Calculated properties

Crystal; Space group; Case; Functional; Remark; Result; experiment
triclinic C₁₆H₁₄O₄; P1̄, triclinic; -; r2SCAN+rVV10; -; "convex hull distance ΔE_hull 200 meV per atom; crystal binding energy relative to isolated atoms 5.16 eV per atom; crystallographic density D_x 1.56 g/cc"; -
orthorhombic CaGeSe₂; Pmn2₁, orthorhombic; -; r2SCAN+rVV10; -; "elastic constant C11 104 GPa; elastic constant C12 14.9 GPa; elastic constant C13 43.3 GPa; elastic constant C22 126 GPa; elastic constant C23 11.8 GPa; elastic constant C33 79.3 GPa"; -
amorphous Ge₃Se₇; -; -; r2SCAN+rVV10; a learned potential made the glass; "dens. 4.052 g/cc; Young's modulus E 14.061 GPa; CN_avg 2.607; average bond length 2.377 angstrom; energy of formation ΔE_f -0.183 eV per atom"; -
tetragonal TiSrN₂; P4/nmm, tetragonal; Ti_Sr, in the growth regime where the defect forms most readily; r2SCAN with HSE06 band edges; further charges may be stable; energy of defect formation with the Fermi level at the gap centre 1.53 eV; -
tetragonal ZnScY₂; P4mm, tetragonal; -; r²SCAN; -; net magnetic moment μ 0.00 μ_B/atom; -
trigonal Zn₂Pt₃Sc; P3̄m1, trigonal; -; r²SCAN; -; "DOS at the Fermi level (SOC included) 0.48 per eV per atom; SOC-corrected cohesive energy 4.54 eV per atom"; -
K2MgCl2I2; I4/mmm; -; GW (G0W0 from PBEsol); -; calculated band gap 5.97 eV; -
monoclinic IrMnCa₂O₆; P2₁/c, monoclinic; -; r2SCAN+U; -; "elastic constant C44 89.5 GPa; elastic constant C55 75.1 GPa; elastic constant C66 22.9 GPa; elastic constant C15 -12.2 GPa; elastic constant C25 -2.5 GPa; elastic constant C35 9.3 GPa"; -
rhombohedral InAg₃Sc₄; R3̄m, rhombohedral; -; r²SCAN; -; "elastic constant C11 141 GPa; elastic constant C12 65.5 GPa; elastic constant C13 49.0 GPa; elastic constant C33 154 GPa; elastic constant C44 30.1 GPa; elastic constant C14 -17.6 GPa"; -
fergusonite YNbO4; C2/c; F on O's site, site 8f at 0.16 0.29 0.66; r2SCAN with HSE06 band edges; further charges may be stable; "no. of unpaired electrons for defect charge +1 0.00; no. of unpaired electrons for defect charge 0 1; no. of unpaired electrons for defect charge -1 0.00"; -
cubic FeRbCl₃; Pm3̄m, cubic; uniaxial strain ∥ [001]: +0.75%; SCAN+rVV10; -; highest spin magnetic moment among all atomic sites 3.494 μB; unstrained FeRbCl3 (P63/mmc): ordered moment 2 μB (for Fe, 1.6 K, neutron powder diffraction)
triclinic C₈HCsN₄O₂; P1̄, triclinic; -; r2SCAN + SOC; -; "relaxation-time-normalized electrical conductivity of the undoped crystal along its most conductive axis at 900 K 0.00043 ×10¹⁸ per Ω m s; second-largest principal value of intrinsic σ/τ at 900 K 4e-05 ×10¹⁸ per Ω m s; intrinsic conductivity per relaxation time σ/τ at 900 K along the least conductive axis 9.9e-06 ×10¹⁸ per Ω m s"; -
θ-TaN; P-6m2; -; the RPA on two polymorphs (on r2SCAN's orbitals); -; RPA energy relative to the other polymorph -7 meV per atom; -
orthorhombic Sn₂AuPt; Pmmn, orthorhombic; -; r²SCAN; -; "ħω_p 5.30 eV; root-mean-square Fermi velocity 8.06 ×10⁵ m/s; product of resistivity and mean free path 14.7 ×10⁻¹⁶ Ω m²; minimum unscreened plasma frequency 4.22 eV; maximum plasma frequency 6.05 eV; resistivity × MFP along the best axis 11.6 ×10⁻¹⁶ Ω m²"; -
orthorhombic Ni₃CoFe; Cmcm, orthorhombic; -; r2SCAN + SOC; -; spin-only saturation magnetization μ₀M_s 1.49 T; -
orthorhombic Fe₁₁CrY; Imm2, orthorhombic; -; r²SCAN; -; volume 13.3 Å3/atom; -
orthorhombic Sc₃Sb₂Se; Immm, orthorhombic; -; r2SCAN+rVV10; -; "lowest Drude plasma frequency in any crystal direction 3.53 eV; highest Drude plasma frequency along any direction 3.86 eV; a-axis plasma energy ħω_p 3.54 eV; b-axis plasma frequency 3.86 eV; plasma frequency ω_p along c 3.53 eV; rms Fermi velocity 5.82 10⁵ m/s"; -
V5Ga2Si; I4/mcm; -; r2SCAN+rVV10; -; electronic density of states near the Fermi level (within about 0.4 eV) 0.550 states/eV per atom; -
hexagonal Zn₃Ni₂PtZr₃; P6̄2m, hexagonal; -; PET-OMat-S (machine-learned potential); without LO-TO splitting; highest optical phonon frequency at Γ 236 cm-1; -
Ir2TiAl; I4/mmm; -; r²SCAN; -; "max. phonon frequency 404 cm-1; average phonon frequency ⟨ω⟩ 200 cm-1; first-moment Debye temperature 383 K; largest frequency gap in the phonon band structure 21 cm-1; zero-point vibrational energy (ZPVE) 37.1 meV per atom; gravimetric heat capacity at constant volume (298 K) 0.198 J g⁻¹ K⁻¹"; -
amorphous silicon calcium magnesium oxide (Si₀.₆₈Ca₀.₂₆Mg₀.₀₆O₁.₆₈); -; -; r2SCAN+rVV10; a learned potential made the glass; mass density ρ_m 2.56 g/cc; -
orthorhombic PuCdRbTe₃; Cmcm, orthorhombic; -; r2SCAN+rVV10; -; "electric field gradient (EFG) V_zz at rubidium nuclei -0.40 ×10²¹ V/m²; η of the EFG at Rb 0.76; magnitude of C_Q(Rb) 1.29 MHz; highest Rb NQR frequency 0.706 MHz; electric field gradient (EFG) V_zz at cadmium nuclei -5.41 ×10²¹ V/m²; η of the EFG at Cd 0.39"; -
La2Ti2O5S2; I4/mmm; holes; r2SCAN + SOC; The undoped crystal's own electrons and holes change the coefficient by 10 μV/K or more up to 10¹⁸ per cm³ at 900 K, and the second set's often at heavier doping and lower temperature too. Those values hang on the gap, and on giving electrons and holes the same relaxation time. r2SCAN usually makes a gap too narrow. HSE06 gives these bands a gap of 1.98 eV; "Seebeck coefficient at room temperature and a carrier concentration of 1e+18 cm⁻³ 498 μV/K; Seebeck coefficient at room temperature and a carrier concentration of 1e+19 cm⁻³ 300 μV/K; Seebeck coefficient at room temperature and a carrier concentration of 1e+20 cm⁻³ 122 μV/K; Seebeck coefficient at room temperature and a carrier concentration of 1e+21 cm⁻³ 52 μV/K"; -
monoclinic Al₅Cu₂Ag₂Ni; Cm, monoclinic; -; PBEsol; -; volume 14.8 Å3/atom; -